First-principles data

We ran the Bethe-Salpeter equation (on r2SCAN's bands) on SrCu2O2 in I41/amd and found that its BSE binding energy of the lowest singlet exciton is 0.266 eV.

When cubic SrSnO3 in Pm-3m (with the lattice vectors of SrTiO3) is calculated with HSE06, the calculated energy band gap is 4.6 eV. In the lab, unstrained SrSnO3 (perovskite, Pnma) shows an optical gap of 4.06 eV.

When LuCo3B2 in P6/mmm is calculated with PBE, the net magnetization is 0.0 μB/atom.

We ran HSE06 on orthorhombic Ba2SrF6 in Immm and found that its static dielectric constant κ is 8.

We ran PBEsol on L12 ZrIr3 in Pm-3m (+1.5% biaxial strain in the (001) plane) and found that its cell volume per atom is 15 Å3/atom. Measurements on unstrained ZrIr3 (Pm-3m) find a volume of 15.29 Å³/atom (diffraction).

We ran r2SCAN+rVV10 on perovskite KMgF3 in Pm-3m (+0.8% biaxial strain in the (001) plane) and found that its E(ε) − E(0) is 0.523 meV/atom and its half-trace of the in-plane stress tensor (compression negative) is 1.397 GPa.

We ran PET-MAD-S 1.6 (machine-learned potential) on HgZnS2 in P3m1 and found that its bulk modulus is 63 GPa.

We ran PBE+D3(BJ) on 2H-SnS2 and found that its me* is 0.38 m₀.

When Li2NiH6 in Fm-3m is calculated with r2SCAN, the mass density is 2.02 g cm⁻³ and the energy of cohesion is 2.68 eV atom⁻¹.

When cubic Cs2YAgF6 in Fm-3m (+4.5% (110) biaxial strain) is calculated with r2SCAN, the calculated energy band gap is 3.8 eV.

When rock salt PbSe (+1.5% (001) biaxial strain) is calculated with PBEsol, the lowest zone-center optical phonon frequency (negative if imaginary) is 22.24 1/cm.

When the (0 1 0) orthorhombic BeInF3 surface in Pca21 is calculated with r2SCAN+rVV10, the surface formation energy is 0.1 J m-2.

We ran r2SCAN+U on triclinic Y4Fe3O12 in P-1 and found that its calculated energy band gap is 0.9 eV.

We ran HSE06+D3 on tetragonal KInS2 in I4/mcm and found that its cell volume per atom is 24 Å3/atom. As measured, KInS2 (C2/c) has a volume of 27.91 Å³/atom (diffraction).

We ran PBE, averaged at 300 K on Li2PbO2 in Fdd2 and found that its ⟨mh*⟩ is 1.892 m₀.

We ran LDA on cubic AgMgPdSn in F-43m and found that its bulk modulus is 113 GPa.

When a nanosheet of trigonal NbSn3S8 in P-3m1 (1 ML) is calculated with vdW-DF-C09, the energy of cleavage is 0.5 J m-2.

We ran r2SCAN+rVV10 on trigonal K4H in P-3m1 and found that its mass density is 1.03 g cm⁻³, its energy above the convex hull of competing phases is 72 meV/atom, its energy of cohesion is 1.26 eV atom⁻¹ and its electronic density of states at the Fermi level N(EF) is 0.49 per eV per atom.

We ran r2SCAN on rhombohedral La2Th3N4 in R-3m and found that its maximum local magnetic moment is 0.12 Bohr magnetons, its saturation magnetization is 0.08 T and its Fermi-level spin polarization magnitude is 6 %.

We ran PET-MAD-S 1.6 (machine-learned potential) on trigonal RuCu2Al6 in P-3m1 and found that its bulk modulus is 105 GPa.

When rock-salt LaSb in Fm-3m is calculated with PBEsol, the lattice parameter along the a axis is 6.452 Å, the mass density is 6.447 g cm⁻³ and the nearest-neighbor distance averaged over all atoms is 3.226 Å. Measurements on LaSb (Fm-3m) find a = 6.49 Å (powder, X-ray diffraction).

We ran r2SCAN+rVV10 on trigonal Pb2SBr2 in P-3m1 and found that its mass density is 6.43 g cm⁻³, its energy above the convex hull of competing phases is 37 meV/atom and its energy of cohesion is 3.32 eV atom⁻¹.

When a nanosheet of MoO3-II in P21/m (number of layers: 3) is calculated with rev-vdW-DF2, the energy of cleavage is 0.3 J m-2.

We ran r2SCAN on low-temperature monoclinic BaBiO3 in P21/c (remark: without LO-TO splitting) and found that its highest optical phonon frequency at Γ is 568 1/cm. When BaBiO3 (monoclinic distorted perovskite, C2/m) is measured, the highest zone-centre phonon is 570 cm⁻¹ (Raman scattering).

When cubic RuRhAgAl in F-43m is calculated with PBEsol, the lowest zone-center optical phonon frequency (negative if imaginary) is 153.0 1/cm.

We ran the Bethe-Salpeter equation (on r2SCAN's bands) on orthorhombic Rb3Zn3H2F7 in Pmmm and found that its BSE binding energy of the lowest singlet exciton is 0.904 eV, its energy of the first bright exciton relative to the lowest singlet exciton is 0.000 meV, its E(first non-dark singlet) − E(S1) is 0.000 meV, its first bright exciton's total oscillator strength is 2.44 per nm³, its first bright exciton's oscillator strength in its most strongly absorbed polarisation is 7.3 per nm³ and its exciton singlet–triplet splitting is 518.0 meV.

We ran PET-OMAD-S (machine-learned potential) on cubic Be3ZnTe4 in P-43m and found that its polycrystalline shear wave velocity is 2.594 km s⁻¹ and its Debye characteristic temperature from elastic data is 298.5 K.

We ran r2SCAN on Na2RuOsO6 in P21/c and found that its formation energy is -1.4 eV atom⁻¹.

When Mn5Cl8 in R-3m is calculated with r2SCAN+U+rVV10, the mass density is 3.14 g cm⁻³, the energy above the convex hull of competing phases is 105 meV/atom and the electronic density of states at the Fermi level N(EF) is 0.01 per eV per atom.

We ran PBE on Fe2CoB in Pnma and found that its formation energy is -0.2 eV atom⁻¹.

When zinc blende ZnS in F-43m (at p = 9 GPa) is calculated with PBEsol on HSE06 bands+SOC, the isotropic average of the electron mobility at room temperature is 495.0 cm2/V·s and the hole mobility at room temperature averaged over x, y and z is 65.71 cm2/V·s. When ZnS (cubic, F-43m) at ambient pressure is measured, the hole mobility is 0.001 m²/(V s) (298 K). When ZnS (sphalerite, F-43m) at ambient pressure is measured, the electron mobility is 180 cm²/(V s) (298 K).

When hexagonal CsPtSb in P-6m2 is calculated with r2SCAN, the mass density is 7.13 g cm⁻³, the energy of cohesion is 3.42 eV atom⁻¹ and the electronic density of states at the Fermi level N(EF) is 0.92 per eV per atom.